Computed values

1. OsAl2 (I4/mmm): DFT (r2SCAN) net spin moment 0.00 μ_B/atom
2. B2 HfRu: revPBE+SOC DOS within ~0.2 eV of EF 0.223 states/eV per atom, Fermi-surface average of vF 6.678 10⁵ m/s
3. AgHgMnI₅ (P2₁): r²SCAN+rVV10 net spin moment 0.00 μ_B/atom
4. La2GeI2 (R-3m): r²SCAN+rVV10 theoretical density 5.34 g/cm³, E_compound − E_competing phases -18 meV per atom, cohesive energy 4.56 eV atom⁻¹
5. P-Ti₃AlC: PET-OMAD-S (machine-learned potential) compression modulus 149 GPa [experimental value: bulk modulus 140.4 GPa (powder)]
6. zinc iodide (P4₂/nmc), ultrathin sheet, 2L: r²SCAN+D3(BJ) energy of cleavage 0.21 J m-2
7. SrMg₂N₂ (P3̄m1), constrained to the CaMg₂N₂ lattice: DFT-PBEsol directional harmonic mean hole mass ⟨1/mh*⟩⁻¹ 0.469 m₀
8. Rb₂Pd₃Se₄ (Fddd): hybrid DFT (HSE06) computed lowest direct bandgap 1.80 eV
9. Li₄IrGe (Immm): DFT (r2SCAN) mean atomic volume 13.6 Å3/atom
10. SrLaZn₂Sn₂ (P3̄m1): DFT (r2SCAN) net spin moment 0.00 μ_B/atom
11. Cs₃KF₄ (Pm3̄m): PET-MAD-S 1.6 (machine-learned potential) mean atomic volume 25.6 Å3/atom
12. YIr (Pnma): DFT (r2SCAN) mean atomic volume 21.9 Å3/atom [experimental value: YIr (Pm-3m): volume 19.65 Å³/atom (diffraction)]
13. In₂AlTeI₃ (P2₁): r²SCAN+rVV10 E_f -0.52 eV atom⁻¹
14. Li3HSe (Pm-3m): hybrid DFT (HSE06) computed lowest direct bandgap 5.04 eV
15. TaTi₂B₆ (R3̄m): DFT-PBEsol DOS within ~0.4 eV of EF 0.212 states/eV per atom, G_VRH 261.2 GPa, E_VRH 600.4 GPa, highest zone-center phonon frequency of the computed cell 898.0 cm⁻¹, alloy formation enthalpy from the P6/mmm parent compounds TiB₂ and TaB₂ -36.62 meV per atom, polycrystalline Poisson's ratio ν (Hill average) 0.149
16. RbLaSe₂ (R3̄m): r²SCAN+rVV10 maximum Brillouin figure of merit n⁷p²/(ρv) 338.3 10⁻⁹ m² s/kg, pressure coefficient of the mean refractive index 15.88 10⁻³ per GPa, max. stress optical coefficient (SOC) 15 per TPa, maximum acousto-optic figure of merit M2 for longitudinal waves 12.34 10⁻¹⁵ s³/kg